compound, space group, system, functional, result, measured
monoclinic Ca2AuGa, P2_1/m, -, r²SCAN, 400–700 nm absorption cross section per volume of a sphere in water in the small-particle limit 42 μm²/μm³; 700–1350 nm absorption cross section per volume of a sphere in water in the small-particle limit 5.0 μm²/μm³, -
hexagonal Cu17Sn16, P-6m2, -, r²SCAN, enthalpy of formation 0.02 eV atom⁻¹, -
Sb2S3, C2/m, -, r2SCAN+rVV10, cell volume per atom 28.9 Å^3/atom, Sb2S3 (Pnma): volume = 24.25 Å³/atom (diffraction)
orthorhombic BaRhGa2, Pmmn, -, r²SCAN, DOS at the Fermi level 0.63 per eV per atom, -
monoclinic Th(NO3)2(OH)2·2H2O, C2/c, -, HSE, calculated energy band gap 5.54 eV, -
orthorhombic LiSiB6 (010), Cmce, terminated by Li over Si, r²SCAN, directionally averaged tensile surface stress 0.1 N/m, -
MnFe4Ir15, P4/mmm, -, r²SCAN, Mn 3d orbital occupancy per atom 5.6; DOS-weighted average of E − EF over occupied Mn 3d states -2.87 eV; Fe 3d orbital occupancy per atom 6.5; DOS-weighted average of E − EF over occupied Fe 3d states -3.57 eV; Ir 5d orbital occupancy per atom 7.9; DOS-weighted average of E − EF over occupied Ir 5d states -3.51 eV, -
orthorhombic PbCdSn2Se4, Pmmm, -, HISS, calculated energy band gap 0.00 eV, -